Calculations on AlBNAs [R3m] (at 4 GPa) with rev-vdW-DF2 yield a mean atomic volume of 12 Å^3/atom.
Calculations on InI [Cmcm] with PET-OMAD-S (machine-learned potential) yield a mean atomic volume of 34 Å^3/atom. Experiment gives InI (Cmcm) a volume of 37.35 Å³/atom (diffraction).
Calculations on ZrTi5Be2N2 [No. 38] with r²SCAN yield a mean atomic volume of 13 Å^3/atom.
With HSE06+D3, we obtain for LiAuCl2 [No. 166] a mean atomic volume of 20 Å^3/atom.
With GGA-PBEsol, we obtain for rhombohedral Al4C3 (+0.5% biaxial strain in the (0001) plane) a mean atomic volume of 12 Å^3/atom. Experimentally, unstrained Al4C3 (R-3m) has a volume of 11.42 Å³/atom (diffraction).
With GGA-PBE, we obtain for Ca5Os2N6 [No. 139] a mean atomic volume of 16 Å^3/atom.
With LAK, we obtain for BeHgS2 [No. 160] (+1.2% uniaxial strain along [0001]) a mean atomic volume of 21 Å^3/atom.
Calculations on zinc blende BP [No. 216] (-4.5% biaxial strain in the (111) plane) with PET-MAD-S 1.6 (machine-learned potential) yield a mean atomic volume of 11 Å^3/atom. Measurements on unstrained BP (F-43m) find a volume of 11.68 Å³/atom (diffraction).
With GGA-PBEsol, we obtain for WSiC2 [No. 186] a mean atomic volume of 12 Å^3/atom.
With PBE+D3(BJ), we obtain for alpha-HfNBr a mean atomic volume of 21 Å^3/atom. When it is measured, the volume is 21.12 Å³/atom (diffraction).
With GGA-PBEsol, we obtain for delafossite CuAlO2 [R-3m] a mean atomic volume of 10 Å^3/atom. In experiments on CuAlO2 (R-3m), the volume is 10.04 Å³/atom (diffraction).
With PET-MAD-S 1.6 (machine-learned potential), we obtain for TlSe-type TlInSe2 a mean atomic volume of 29 Å^3/atom. In experiments on TlInSe2 (I4/mcm), the volume is 27.77 Å³/atom (diffraction).
Calculations on β-Cr2N [P-31m] (no spin) with r²SCAN yield a mean atomic volume of 9 Å^3/atom. When Cr2N (P-31m) is measured, the volume is 9.97 Å³/atom (diffraction).
Calculations on Cs2FeScO4 [No. 5] with r2SCAN+U yield a mean atomic volume of 20 Å^3/atom.
With GGA-PBE, we obtain for Li4NH [No. 88] a mean atomic volume of 10 Å^3/atom. In the lab, it shows a volume of 9.79 Å³/atom (293 K, diffraction).
With vdW-DF-C09, we obtain for Ba6N2BiSb [No. 187] a mean atomic volume of 32 Å^3/atom.